Calculated properties

When Ba$_2$SrTeO$_6$ [Fm$\bar{3}$m] is calculated with derived from HSE06, and from the study of self-trapping (r2SCAN, with the carrier's self-interaction removed), with any spin-orbit correction, the calculated self-trapped electron level above the VBM (any SOC correction included in the gap) is 3.01 eV.

We ran r2SCAN on Eu$_3$NbO$_6$ [P2$_1$/c] and found that its G is 60.1 GPa, its Young's modulus E is 158 GPa, its Poisson's coefficient ν is 0.31, its mass per unit volume is 7.49 g/cm3, its bulk modulus is 138 GPa and its universal anisotropic index is 0.38.

We ran r2SCAN on ordered Ga$_{0.625}$Al$_{0.375}$N [P3m1] (remark: without LO-TO splitting) and found that its maximum zone-center phonon frequency (no LO-TO splitting) is 847 cm-1.

We ran r2SCAN+rVV10 on BaCrC [P4/nmm] and found that its exfoliation energy is 59.0 meV/Å^2, its layer exfoliation energy (ΔE$_{exf}$) is 138 meV atom⁻¹, its monolayer density of states at the Fermi level is 0.65 per eV per atom, its Φ$_{monolayer}$ is 2.98 eV and its net magnetic moment of the monolayer is 3.07 μB per formula unit.

We ran r2SCAN+rVV10 on Ba$_3$InN [C2/m] and found that its net magnetic moment μ is 0.00 μB/atom.

When MnGe [P63/mmc] is calculated with r2SCAN, the shortest Mn–Ge bond length is 2.53 Å.

When Ti$_3$Mn [P4/mmm] is calculated with r2SCAN, the average Bader charge of Ti is 0.52 e and the average Bader charge of Mn is -1.55 e.

When NiP4O12 [P-1] is calculated with r2SCAN+U, the mass per unit volume is 2.74 g/cm3.

When PaO2 [Fm-3m] is calculated with r2SCAN, the ħω_ph at 50% of cumulative ρ(77 K) is 18 meV.

We ran r2SCAN+SOC on Mn$_2$FeCo$_2$IrAl$_2$ [P$\bar{4}$m2] and found that its orbital contribution to the Ir magnetic moment with spins oriented along the a axis is -0.037 μB.

When cubic Ca(111) deposited on cubic TbHg(111) is calculated with r2SCAN+rVV10, the ideal work of separation is 1.61 J/m2, the shortest film–substrate distance is 2.94 Å and the contact potential difference is -0.770 eV.

When AgSb2O6 [C2/c] is calculated with r2SCAN, the bulk modulus is 103 GPa.

When the Nb(110)/OsO$_2$(101) interface is calculated with r2SCAN+rVV10 (remark: this method failed its lab check), the ideal work of separation is 4.53 J/m2, the min(W$_{sep}$, 2γ_metal) is 4.53 J/m2 and the contact angle is 34 deg.

We ran HSE06 on Mg$_2$Mo$_3$O$_8$ [R3m] and found that its calculated energy gap is 2.53 eV.

When CdP2 [Pna21] (-0.5% uniaxial strain along [010]) is calculated with PBEsol, the cell volume per atom is 22.8 Å^3/atom. As measured, unstrained CdP2 (Pna21) has a volume of 23.07 Å³/atom (diffraction).

We ran r2SCAN on Y2NiAu [P21/m] (remark: metallic, and in good metals electrons carry most of the heat) and found that its B/G ratio is 3.77, its longitudinal acoustic velocity is 3.78 km s⁻¹, its sound velocity v$_T$ (shear mode) is 1.68 km s⁻¹, its Debye sound velocity v$_D$ is 1.89 km s⁻¹, its Debye temperature (Θ$_D$) is 201 K and its κ$_{ph}$,min is 0.51 W/(m·K).

We ran r2SCAN with HSE06 band edges on Cl at the O position (ClO) in Ti$_3$Sn$_7$O$_{20}$ [Cmmm] (Wyckoff position 8o (0.2, 0, 0.3)) (remark: further charges may be stable) and found that its number of unpaired spins in charge state +1 is 0.00 and its number of unpaired spins in charge state 0 is 1.

We ran r2SCAN+rVV10 on RbVSe$_2$ [Fddd] and found that its bulk modulus is 19 GPa.

We ran r2SCAN on MgRu2B2 [P4/mbm] and found that its first-neighbor distance r(B–B) is 2.03 Å, its shortest Ru–B bond length is 2.23 Å and its shortest Mg–B bond length is 2.43 Å.

When Zr$_2$PbGeS$_6$Se$_2$ [Cm] (under biaxial strain of -0.5% in the (100) plane) is calculated with PET-MAD-S 1.6+D3(BJ) (machine-learned potential), the strain energy is 0.279 meV atom⁻¹ and the average in-plane stress (tensile positive) is -0.389 GPa.

We ran r2SCAN+rVV10 with HSE06 band edges on orthorhombic Ag$_2$GeS$_3$(110)/orthorhombic YF$_3$(010) and found that its VBO (Ag$_2$GeS$_3$ − YF$_3$) is 4.93 eV and its CBO (Ag$_2$GeS$_3$ − YF$_3$) is -3.77 eV.

We ran HSE06 on Sr2Cu(PO4)2 [C2/m] and found that its calculated min. direct gap is 4.26 eV.

We ran PET-OMAD-S+D3(BJ) (machine-learned potential) on a sheet of W2Mo3Se10 [Cm] (1 layer) and found that its cleavage energy is 0.88 J/m2.

When Sc2SnP [Cmcm] is calculated with r2SCAN, the second-order elastic constant C$_{11}$ is 135 GPa, the second-order elastic constant C$_{12}$ is 43.9 GPa, the second-order elastic constant C$_{13}$ is 70.2 GPa, the second-order elastic constant C$_{22}$ is 182 GPa, the second-order elastic constant C$_{23}$ is 34.1 GPa and the second-order elastic constant C$_{33}$ is 147 GPa.

We ran r2SCAN+rVV10 on Rb6I5Cl [C2/m] and found that its E above hull is 12 meV atom⁻¹, its E$_{coh}$ per atom is 2.92 eV/atom, its mass per unit volume is 3.54 g/cm3 and its formation energy with SOC is -1.782 eV/atom.

We ran PBEsol on B1 lead monosulfide (+1% uniaxial strain parallel to [110]) and found that its strain energy is 0.447 meV atom⁻¹ and its σ$_{uniaxial}$ (tensile > 0) is 0.636 GPa.

When amorphous Al$_{23.5}$Mg$_{6.6}$P$_{5.4}$Si$_{3.1}$O$_{61.5}$ is calculated with r2SCAN+rVV10 (remark: a learned potential made the glass; this method failed its lab check; its conductivities tend to be low), the κ$_{AF}$ at 100 K is 0.513 W/(m·K), the κ$_{AF}$ at 150 K is 0.779 W/(m·K), the κ$_{AF}$ at 200 K is 0.975 W/(m·K), the κ$_{AF}$ at 250 K is 1.12 W/(m·K), the κ$_{AF}$ at 400 K is 1.35 W/(m·K) and the κ$_{AF}$ at 500 K is 1.43 W/(m·K).

We ran r2SCAN+rVV10 on Sr5SnSe6 [C2/m] and found that its first-order pressure coefficient of the electronic gap is -84.7 meV/GPa, its calculated bandgap volume deformation potential α$_V$ is 4.06 eV, its calculated rate of change of the minimum vertical gap with the natural logarithm of volume is 3.78 eV and its bulk modulus is 47.9 GPa.

When HfZr2In3 [Cmmm] is calculated with r2SCAN, the bulk modulus is 103 GPa.

When Cd vacancy in Cd3TeS2 [Fdd2] (site 16b at 0.02 0.08 0.51) is calculated with r2SCAN+rVV10 with HSE06 band edges, the (0/2+) transition level above the valence band is 0.26 eV, the (0/2+) transition level below the conduction band is 1.41 eV, the (2−/1−) double acceptor level above the valence band is 1.07 eV and the (2−/1−) double acceptor level below the conduction band is 0.60 eV.

We ran PBEsol on Ge$_3$TiO$_8$ [Pmmm] (remark: without LO-TO splitting) and found that its maximum zone-center phonon frequency (no LO-TO splitting) is 819 cm-1.

We ran r2SCAN on CaHf15Ti16Al16 [P-3m1] and found that its cell volume per atom is 18.3 Å^3/atom.